Calculated properties

Rb2Bi2NpS6 [C2/m] by r2SCAN+rVV10 → VB1–VB2 splitting in the spin channel of the VBM 0.28 eV
B-Ta2O5, Cl incorporated on the O sublattice, site 4e at 0 0.1 0.25 by r2SCAN with HSE06 band edges (remark: further charges may be stable) → donor level (+/0) above E_v 4.28 eV, donor level (+/0) below E_c 0.41 eV
Ga2Hf5N3 [R-3m] by DFT-r2SCAN → Δa/a_0 in percent at a ΔV/V_0 of 1% 0.32, per cent change in c-axis length for a unit-cell volume change of 1 per cent 0.37
chalcopyrite MgSiAs2 by DFT-HSE06 → calculated direct gap E_g,dir 1.846 eV, median energy of optical excitations 5.077 eV [observed: band gap 1.83 eV]
RaCo2(AsO4)2 [R-3] by r2SCAN+U → E_form -1.85 eV/atom
V2WP3 [Pmc21] by DFT-r2SCAN → elastic stiffness constant C44 98.9 GPa, elastic stiffness constant C55 178 GPa, elastic stiffness constant C66 118 GPa
Sb2Si3O9 [P63/m] by r2SCAN+rVV10 → Sb phonon band center 167 cm⁻¹, Si phonon band center 593 cm⁻¹, O phonon band center 497 cm⁻¹
Cu2InAlTe4 [I-42m] by r2SCAN+rVV10 → average partial charge on copper by Bader partitioning 0.21 e, average partial charge on indium by Bader partitioning 0.81 e, average partial charge on aluminum by Bader partitioning 1.96 e, average partial charge on tellurium by Bader partitioning -0.80 e
Cs2SnI6 double perovskite, electrons by HSE06+SOC → Seebeck coefficient at 900 K and a carrier concentration of 1e+18 cm⁻³ -307 uV/K, Seebeck coefficient at 900 K and a carrier concentration of 1e+19 cm⁻³ -276 uV/K, Seebeck coefficient at 900 K and a carrier concentration of 1e+20 cm⁻³ -117 uV/K
Sr4BiS2 [Cmcm] by r2SCAN+rVV10 → number of interstitial electrons per formula unit 0.33
C27H22N2O [P-1], at 3 GPa by HSE06+D3(BJ) (remark: doubtful) → CBM effective mass 1.71 m0
GeSiS4 [I-4], Dy incorporated on the Ge sublattice by r2SCAN with HSE06 band edges (remark: further charges may be stable; 4f levels left out) → transition level (3+/-) above E_v 0.94 eV, transition level (3+/-) below E_c 2.64 eV
BaInN [P4/nmm] by DFT-HSE06 → E_form -0.33 eV/atom
CuP10 [P-1] by r2SCAN+rVV10 → E_form -0.07 eV/atom
Sc2Pd3Ge2 [C2/m] by DFT-r2SCAN → 3d-projected local density of states at the Fermi level per eV per scandium atom 0.60, 4d-projected local density of states at the Fermi level per eV per palladium atom 0.16, 4s-projected local density of states at the Fermi level per eV per germanium atom 0.038, 4p-projected local density of states at the Fermi level per eV per germanium atom 0.18
Sr4Al6CrO16 [I-4m2], holes by r2SCAN+SOC → Seebeck coefficient at 300 K and a carrier concentration of 1e+18 cm⁻³ 570 uV/K, Seebeck coefficient at 300 K and a carrier concentration of 1e+19 cm⁻³ 373 uV/K, Seebeck coefficient at 300 K and a carrier concentration of 1e+20 cm⁻³ 187 uV/K, Seebeck coefficient at 300 K and a carrier concentration of 1e+21 cm⁻³ 58 uV/K
NbFe2B4 [Immm] by DFT-r2SCAN → mean atoms-in-molecules (AIM) basin volume for Nb 10.6 Å^3, mean atoms-in-molecules (AIM) basin volume for Fe 9.4 Å^3, mean atoms-in-molecules (AIM) basin volume for B 7.8 Å^3
La3SnO [Pm-3m], +1.6% biaxial strain in the (001) plane, other dimensions held by DFT-PBEsol → lowest zone-centre optic mode frequency (negative when imaginary) 89.79 cm⁻¹
PdCrSbO6 [P42nm], at 600 K by r2SCAN+U → phonon frequency below which 50% of the heat is carried for a grain size of 100 nm 119 cm⁻¹, phonon frequency below which 90% of the heat is carried for a grain size of 100 nm 266 cm⁻¹
YMnCuGe2 [I-4m2] by DFT-r2SCAN → product of resistivity and electron mean free path along the least favourable axis 22.1 ×10⁻¹⁶ Ω m², degree of transport spin polarisation 50 %
Sr6Pd5O15 [C2], Cl incorporated on the O sublattice, site 4c at 0.14 0.85 0.85, in equilibrium with the phases into which the crystal would decompose by r2SCAN with HSE06 band edges (remark: further charges may be stable) → formation energy with the Fermi level at midgap 1.54 eV
CsBaCO3F [P-6m2] by SevenNet-l3i5 (machine-learned potential) → arithmetic mean of the Voigt and Reuss shear moduli 14.96 GPa, isotropic Young's modulus in the Voigt–Reuss–Hill (VRH) scheme 39.27 GPa, elastic constant C11 61.65 GPa, elastic constant C12 32.14 GPa, elastic constant C13 16.53 GPa, elastic constant C33 62.25 GPa
RbAuPSeS2 [C2/m] by r2SCAN+rVV10 → m_e* along b 0.23 m0, electron effective mass in a direction tilted 5 degrees from the c axis 0.39 m0, electron effective mass at 5° from the normal to the bc plane 1.4 m0
MnOF2 [P21/c], (100)-oriented surface, top layer O, then O, from the bulk band edges by DFT-HSE06 → E_vac − E_CBM 5.23 eV
BiS2 [P21], holes by HSE06+SOC → Seebeck coefficient at 600 K and a carrier concentration of 1e+18 cm⁻³ 682 uV/K, Seebeck coefficient at 600 K and a carrier concentration of 1e+19 cm⁻³ 484 uV/K, Seebeck coefficient at 600 K and a carrier concentration of 1e+20 cm⁻³ 290 uV/K, Seebeck coefficient at 600 K and a carrier concentration of 1e+21 cm⁻³ 113 uV/K
LaB2O4Cl [P-1] by DFT-r2SCAN → occupation n_5d per La atom 1.1, occupied La 5d band center relative to the valence band maximum -2.61 eV, occupation n_4f per La atom 0.2, occupied La 4f band center relative to the valence band maximum -1.75 eV, occupation n_2p per B atom 1.1, occupied B 2p band center relative to the valence band maximum -5.30 eV
TiRh3Zn2 [Cmmm] by DFT-r2SCAN → C_abs/V of a small sphere in water (400–700 nm) 9.4 μm²/μm³, C_abs/V of a small sphere in water (700–1350 nm) 5.0 μm²/μm³
HfZrO4 [Pc], Ga incorporated on the Hf sublattice next to Y incorporated on the Zr sublattice, an ordered alloy by DFT-HSE06 → pairing energy (isolated defects minus complex) for (Ga_Hf–Y_Zr)[0] formed from Ga_Hf[0] + Y_Zr[0] 1.26 eV, pairing energy (isolated defects minus complex) for (Ga_Hf–Y_Zr)[2-] formed from Ga_Hf[-] + Y_Zr[-] -0.06 eV
Ba2Pd7Al12 [P-6] by DFT-r2SCAN → bare intraband plasma frequency ħω_p 3.21 eV, smallest eigenvalue of the unscreened plasma frequency tensor 2.05 eV, lowest volume plasmon energy E_p 12.97 eV, −Re(ε)/Im(ε) at a wavelength of 633 nm 0.23, fraction of incident sunlight absorbed by an opaque specimen 40 %, luminous transmittance of a 10 nm thick film 29 %
hexagonal NbN(10-10) grown on AgIn5Se8(001) by r2SCAN+rVV10 → minimum distance across the interface d_min 2.28 angstrom, interfacial dipole 0.0766 eV
cubic Laves phase SrPd2 [Fd-3m] by DFT-r2SCAN → plasma frequency 2.9 eV, rms Fermi velocity √⟨v_F²⟩ 0.47 ×10⁶ m/s, density of states at the Fermi level for both spins 0.29 per eV per atom, Eliashberg coupling constant λ 0.14, λ_tr 0.13, median phonon energy weighted by α_tr²F(ω)/ω 11 meV
La2Mg16Al [R3m] by DFT-r2SCAN → Drude plasma energy ħΩ_p 2.75 eV, rms band velocity at the Fermi level 4.93 ×10⁵ m/s, ρλ 34.7 ×10⁻¹⁶ Ω m², smallest intraband plasma frequency 2.71 eV, largest principal plasma frequency 2.82 eV, ρλ product along the best axis 31.3 ×10⁻¹⁶ Ω m²